Cs2ZnSi (#63), under biaxial strain of -2% in the (001) plane
functional: hybrid DFT (HSE06)
a-axis length: 11.42 angstrom
b-axis length: 7.840 angstrom
c lattice constant: 6.792 angstrom
D_calc: 3.924 g/cm³
⟨dNN⟩: 3.062 angstrom
shortest Cs–neighbor distance in the first coordination shell: 3.754 angstrom

orthoferrite YbFO
functional: DFT (PBEsol)
a-axis length: 5.411 angstrom
b-axis length: 7.348 angstrom
c lattice constant: 5.146 angstrom
observed: a = 5.557, b = 7.57, c = 5.233 Å (diffraction, on the paper's own axes)